crystal & symmetry & case & functional & remark & result & experiment \\
\hline
monoclinic Ca$_{3}$CuAg & P2$_{1}$/m & - & r2SCAN & - & average Ca Bader charge 1.25 e; average Cu Bader charge -1.38 e; average Ag Bader charge -2.35 e & - \\
Cu3Sb0.25As0.75S4 & I-42m & random alloy & r2SCAN & - & average volume per atom 18.4 Å³ per atom & - \\
orthorhombic MgCd$_{3}$O$_{4}$ & Pmmm & aluminum atom occupying a magnesium lattice site, in the growth limit that most favours this defect & r2SCAN with HSE06 band edges & further charges may be stable & formation energy (E$_{F}$ = E$_{g}$/2) -0.63 eV & - \\
trigonal Na$_{2}$Ba$_{6}$Mn$_{2}$Ta$_{2}$O$_{17}$ & P$\bar{3}$m1 & - & r2SCAN+U & - & electron DOS effective mass 6.9 m₀; N$_{c}$ at 300 K 4.5e+20 per cm³; spacing of the two lowest conduction bands in the spin channel of the CBM 0.00 eV; spin splitting between the conduction band edges 0.74 eV; hole effective mass 5.7 m₀; density of states effective mass of holes 5.2 m₀ & - \\
tetragonal Mg$_{2}$NiRh$_{5}$B$_{2}$ & P4/mbm & (110) slab, a half-occupied layer of Ni termination above MgRh$_{2}$ & r2SCAN & - & sphere-integrated magnetisation of the outermost nickel atoms 1.23 Bohr magnetons & - \\
orthorhombic Li$_{3}$AlGeO$_{5}$ & Pna2$_{1}$ & - & r2SCAN & - & modulus of the germanium nuclear quadrupole coupling e²Qq/h 45.5 MHz; highest NQR transition frequency for Ge 7.16 MHz & - \\
tetragonal Mg$_{14}$CoVO$_{16}$ & P4/mmm & absolute temperature 600 K & r2SCAN+U & - & a-axis lattice thermal conductivity 14 W m-1 K-1; κ$_{L}$,b 14 W m-1 K-1; c-axis lattice thermal conductivity 15 W m-1 K-1 & - \\
monoclinic Pd$_{8}$Sb$_{2}$Te & C2/m & - & r2SCAN & - & reflectance (λ = 450 nm) 44 %; reflectance (λ = 550 nm) 48 %; reflectance (λ = 633 nm) 54 %; reflectance (λ = 650 nm) 55 % & - \\
triclinic Ca$_{2}$Bi$_{10}$O$_{17}$ & P1 & - & r2SCAN and r2SCAN+rVV10 & signs depend on the cell's orientation & ionic contribution to the clamped EO tensor element r$_{11}$ 2.52 pm/V; ionic contribution to the clamped EO tensor element r$_{32}$ -1.98 pm/V; ionic contribution to the clamped EO tensor element r$_{52}$ -1.83 pm/V; ionic contribution to the clamped EO tensor element r$_{62}$ 1.13 pm/V; ionic contribution to the clamped EO tensor element r$_{31}$ 0.76 pm/V; ionic contribution to the clamped EO tensor element r$_{63}$ -0.80 pm/V & - \\
hexagonal Hf$_{2}$Zn$_{3}$Al & P6$_{3}$/mmc & - & r2SCAN & - & absorption cross section per particle volume (C$_{abs}$/V) for a small sphere immersed in water, 400 to 700 nm 17 μm²/μm³; absorption cross section per particle volume (C$_{abs}$/V) for a small sphere immersed in water, 700 to 1350 nm 5.7 μm²/μm³ & - \\
cubic Ag$_{3}$AsSe$_{4}$ & P$\bar{4}$3m & - & r2SCAN+rVV10 & has imaginary modes & largest imaginary phonon frequency -16 cm-1; highest phonon frequency ω$_{max}$ 244 cm-1 & - \\
cubic La$_{4}$CuAl$_{3}$O$_{12}$ & Im$\bar{3}$m & - & r2SCAN & - & second-order elastic constant C$_{11}$ 362 GPa; second-order elastic constant C$_{12}$ 127 GPa; second-order elastic constant C$_{44}$ 146 GPa & - \\
triclinic C$_{19}$H$_{14}$N$_{4}$OS & P$\bar{1}$ & - & r2SCAN + SOC & - & VB spin splitting 0.00 meV; VB spin-splitting coefficient α 0.00 eV Å; magnitude of the conduction-band spin splitting 0.00 meV; spin-splitting parameter α of the conduction band 0.00 eV Å & - \\
orthorhombic YbPtZn & Pnma & - & r2SCAN & - & ρλ along the worst axis 20.0 ×10⁻¹⁶ Ω m² & - \\
monoclinic Sr$_{2}$Cu$_{2}$Si & C2/c & - & r2SCAN & - & V$_{zz}$(Sr) 3.91 ×10²¹ V/m²; EFG asymmetry (Sr) 0.77; modulus of the strontium nuclear quadrupole coupling e²Qq/h 28.8 MHz; highest NQR transition frequency for Sr 4.57 MHz; V$_{zz}$(Cu) 8.38 ×10²¹ V/m²; EFG asymmetry (Cu) 0.15 & - \\
rhombohedral NaTlO$_{2}$ & R3m & - & PBEsol & - & calculated bandgap energy 0.57 eV & - \\
trigonal HfTi$_{2}$Au$_{9}$ & P$\bar{3}$m1 & - & optB88-vdW & doubtful: it includes the strain energy of another functional's geometry & E$_{form}$ -0.14 eV per atom & - \\
orthorhombic Sr$_{2}$Si$_{5}$N$_{8}$ & Pmn2$_{1}$ & - & r2SCAN + SOC & - & VB spin splitting 2 meV; magnitude of the conduction-band spin splitting 0.00 meV & - \\
orthorhombic BiCu$_{2}$O$_{2}$(PO$_{4}$) & Pnma & - & r2SCAN & without LO-TO splitting & highest optical phonon frequency at Γ 1135 cm-1 & - \\
monoclinic Ba$_{2}$CaAg$_{2}$CuF$_{14}$ & C2/c & - & r2SCAN+U & - & E$_{form}$ -2.69 eV per atom & - \\
2H-AgAlO$_{2}$ & - & aluminum self-interstitial & r2SCAN with HSE06 band edges & further charges may be stable & zero-phonon transition energy for electron capture by the q = +2 defect 1.46 eV; E$_{rel}$ (e⁻ capture at q = +2) 0.42 eV; average phonon energy for electron capture in charge state +2 61 meV; lower-bound estimate of the Huang–Rhys parameter S for electron trapping in charge state +2 6.9; classical activation energy for non-radiative electron capture by a centre of charge +2 0.65 eV; emission peak energy for radiative electron capture in charge state +2 1.04 eV & - \\
trigonal Ag$_{3}$O & P$\bar{3}$1m & - & r2SCAN & - & volumetric mass density 9.25 g cm⁻³; signed distance to the hull of all other phases (positive above) -17 meV per atom; cohesive energy (E$_{coh}$) 2.99 eV per atom; DOS(E$_{F}$) 0.14 per eV per atom & - \\
rock-salt VC & Fm-3m & - & PBEsol+DMFT & - & largest screened d-shell local moment in the paramagnetic phase 0.108 Bohr magnetons; largest instantaneous d-shell magnetic moment 1.719 Bohr magnetons; quasi-particle mass in units of the bare band mass 1.172 & - \\
orthorhombic ZrCrB$_{4}$ & Cmmm & - & r2SCAN & - & mean atoms-in-molecules (AIM) basin volume for Zr 11.7 Å3; mean atoms-in-molecules (AIM) basin volume for Cr 8.8 Å3; mean atoms-in-molecules (AIM) basin volume for B 8.4 Å3 & - \\
Si(111)–TiSi interface, with interfacial Zn & - & - & r2SCAN with HSE06 band edges & this method failed its lab check & Schottky barrier to the conduction band 0.66 eV; Schottky barrier to the valence band 0.46 eV & - \\
Ca3AsClBr2 & P4/mmm & - & PBEsol & - & lowest zone-center optical phonon frequency (negative if imaginary) 35.57 cm-1; average ε$_{∞}$ 5.091; orientationally averaged refractive index in the long-wavelength limit 2.256; signed birefringence (n$_{ε}$ − n$_{ω}$) 0.055 & - \\
Pt(111) on ZrO$_{2}$(111) (baddeleyite structure) & - & - & r2SCAN+rVV10 with HSE06 band edges & - & Schottky barrier to the conduction band 2.12 eV & - \\
tetragonal MgZr$_{2}$Ti & P4/mmm & - & r2SCAN & - & modulus of the zirconium nuclear quadrupole coupling e²Qq/h 16.5 MHz; highest NQR transition frequency for Zr 4.96 MHz; V$_{zz}$(Ti) -0.08 ×10²¹ V/m²; EFG asymmetry (Ti) 0.00; modulus of the titanium nuclear quadrupole coupling e²Qq/h 0.458 MHz; highest NQR transition frequency for Ti 0.098 MHz & - \\
monoclinic Sc$_{3}$Zn$_{4}$Al$_{2}$ & C2/m & - & PET-OMAD-S (machine-learned potential) & - & modulus of rigidity (Hill average) 58.08 GPa; isotropic Young's modulus in the Voigt–Reuss–Hill (VRH) scheme 140.4 GPa; ν$_{H}$ 0.209; aggregate compressional wave velocity V$_{P}$ 5.711 km/s; transverse sound velocity v$_{t}$ of the polycrystalline aggregate 3.463 km/s; Debye temperature from elastic constants 441.7 K & - \\
orthorhombic BaCu$_{2}$GeSe$_{4}$ & I222 & - & r2SCAN+rVV10 & - & calculated min. direct gap 0.269 eV & BaCu2GeSe4 (P3121): band gap = 1.88 eV (powder) \\
Nb5Ge3C & P63/mcm & - & r2SCAN & - & unscreened free-carrier plasma energy ħω_p 2.76 eV; lowest principal unscreened plasma frequency 2.45 eV; lowest bulk plasmon energy 20.45 eV; solar absorptance at zero transmittance 43 %; fraction of daylight transmitted by a 10-nm-thick film 23 %; hyperbolic window width 0.00 eV & - \\
hexagonal Y$_{2}$MgN & P6$_{3}$/mmc & - & r2SCAN & - & absorption cross section per particle volume (C$_{abs}$/V) for a small sphere immersed in water, 400 to 700 nm 37 μm²/μm³; absorption cross section per particle volume (C$_{abs}$/V) for a small sphere immersed in water, 700 to 1350 nm 5.2 μm²/μm³ & - \\